RhCu3Al4 (space group P4/mmm)
functional: r2SCAN meta-GGA
spectral width of the indefinite-permittivity range: 0.00 eV
mean interband ε″ (800–2500 nm): 43

MgZrMn2Ge2 (space group P4mm)
functional: r2SCAN meta-GGA
Drude plasma frequency: 0.96 eV
root-mean-square Fermi velocity: 1.61 ×10⁵ m/s
interconnect figure of merit ρλ: 96.0 ×10⁻¹⁶ Ω m²
lowest plasma frequency ωp: 0.96 eV
ωp,max: 0.97 eV
resistivity–mean free path product along the best axis: 94.8 ×10⁻¹⁶ Ω m²

NaInSe2 (space group R-3m)
functional: HSE06+D3
computed energy gap: 1.89 eV

Ta4AlC3(0001) deposited on Sr2PdO3(001)
functional: r²SCAN+rVV10
smallest cross-interface atomic separation: 1.74 Å
interface dipole: 1.92 eV

Ta2MoMn (space group Pmma)
functional: r2SCAN meta-GGA
stiffness coefficient c11: 385 GPa
stiffness coefficient c12: 149 GPa
stiffness coefficient c13: 201 GPa
stiffness coefficient c22: 438 GPa
stiffness coefficient c23: 148 GPa
stiffness coefficient c33: 373 GPa

Cu3VS4(100) deposited on silicon(100)
functional: r²SCAN+rVV10
smallest cross-interface atomic separation: 2.24 Å

orthorhombic Li8SnSiO8 (space group Amm2, no. 38)
functional: HSE06 hybrid DFT
remark: doubtful
directionally averaged hole effective mass (harmonic mean): 2.158 mₑ

orthorhombic Ca4NF5 (space group Immm, no. 71), calculated at 600 K
functional: r2SCAN meta-GGA
50% thermal conductivity accumulation frequency: 96 cm^-1
90% thermal conductivity accumulation frequency: 302 cm^-1

Ca2CuO2I2 (space group I4/mmm)
functional: r²SCAN+rVV10
minimum Cu–O interatomic distance: 1.95 Å
minimum Ca–O interatomic distance: 2.48 Å
minimum Cu–I interatomic distance: 3.21 Å

orthorhombic Cr3C2 (space group Pnma, no. 62), P = 4.5 GPa
functional: DFT (PBEsol)
V/N: 8.4 Å3/atom
experiment: Cr3C2 (Pnma) at ambient pressure: volume = 8.98 Å³/atom (diffraction)

Ni5Cu2Ga (space group I4/mmm), neutral Ni vacancy (next to 4 Ga and 8 Ni), 32-atom cell
functional: DFT (PBEsol)
electronic density of states near the Fermi level (within about 0.4 eV): 1.161 states/eV per atom
spin polarization near the Fermi level: -12.36 %
net μ_spin per cell: 2.431 Bohr magnetons
maximum atom-resolved spin moment: 0.231 Bohr magnetons

orthorhombic Ba4PAt3 (space group Cmmm, no. 65)
functional: r²SCAN+rVV10
volume-normalised absorption cross-section of a small spherical particle in water over 400–700 nm: 10 μm²/μm³
volume-normalised absorption cross-section of a small spherical particle in water over 700–1350 nm: 25 μm²/μm³

Sc3CP (space group Cmcm)
functional: DFT (PBEsol)
remark: without LO-TO splitting
highest-frequency Γ mode without LO–TO splitting: 521 cm^-1

monoclinic Sr3TaO5 (space group Cm, no. 8)
functional: r2SCAN meta-GGA
remark: the magnetic order is undecided
total magnetic moment per atom: 0.11 μB/atom

LaCuMnSe3 (space group P21/m)
functional: r²SCAN shifted to the HSE06 gap
static refractive index n(0): 2.85
clamped-ion dielectric permittivity ε(∞): 8.11
real refractive index (589 nm): 3.23
long-wavelength Δn: 0.112
Δn(589 nm): 0.086
optical absorption edge at 1 μm⁻¹ (direct transitions only): 1.94 eV

tetragonal PbSnTe2 (space group P4/mmm, no. 123)
functional: r²SCAN+SOC
remark: The undoped crystal's own electrons and holes change the coefficient by 10 μV/K or more up to 10¹⁹ per cm³ at 300 K, up to 10¹⁹ at 600 K and up to 10²⁰ at 900 K, and the second set's often at heavier doping and lower temperature too. Those values hang on the gap, and on giving electrons and holes the same relaxation time. r2SCAN usually makes a gap too narrow. HSE06 gives these bands a gap of 0.04 eV
σa/τ (undoped, 600 K): 5.0 ×10¹⁸ per Ω m s
σa/τ (undoped, 900 K): 9.4 ×10¹⁸ per Ω m s
undoped conductivity σ along lattice vector c divided by scattering time τ at 600 K: 4.9 ×10¹⁸ per Ω m s
undoped conductivity σ along lattice vector c divided by scattering time τ at 900 K: 9.2 ×10¹⁸ per Ω m s

trigonal ordered Cd0.5Zn0.5Te (space group P3m1, no. 156), antisite Te on the Cd sublattice
functional: r²SCAN+rVV10 with HSE06 band edges
remark: further charges may be stable
double donor level (2+/+) above Ev: 0.10 eV
double donor level (2+/+) below Ec: 1.59 eV
donor level (+/0) above Ev: 0.45 eV
donor level (+/0) below Ec: 1.24 eV
transition level (0/2-) above Ev: 1.14 eV
transition level (0/2-) below Ec: 0.55 eV

PdCoO2 delafossite, uniaxial [0001] strain of +1.5%, laterally clamped
functional: r2SCAN meta-GGA
remark: without LO-TO splitting
highest-frequency Γ mode without LO–TO splitting: 686 cm^-1
experiment: unstrained PdCoO2 (delafossite, R-3m): highest zone-centre phonon = 730 cm⁻¹ (single crystal)

monoclinic La3Pt2Zn4 (space group C2/m, no. 12)
functional: r2SCAN meta-GGA
Drude plasma frequency: 3.88 eV
root-mean-square Fermi velocity: 4.53 ×10⁵ m/s
interconnect figure of merit ρλ: 16.4 ×10⁻¹⁶ Ω m²
lowest plasma frequency ωp: 3.43 eV
ωp,max: 4.25 eV
resistivity–mean free path product along the best axis: 14.7 ×10⁻¹⁶ Ω m²

C13H19NO3 (space group P21)
functional: r²SCAN+rVV10
incompressibility: 14 GPa

orthorhombic RbCuInF6 (space group Imma, no. 74)
functional: r2SCAN meta-GGA
electron effective mass along the a axis: 3.6 mₑ
electron effective mass along b: 18 mₑ
conduction-band effective mass along c: 19 mₑ

2H-CuAlO2
functional: rigid-ion Morse (force field)
min. optical phonon freq. at Γ (imag. as negative): -83.14 cm^-1

ilmenite-type ZnGeO3, (0001)-oriented surface
functional: r2SCAN meta-GGA
E_vac − E_VBM: 6.73 eV

monoclinic NaAsBr4 (space group C2/c, no. 15)
functional: r²SCAN+rVV10
formation enthalpy: -0.88 eV/atom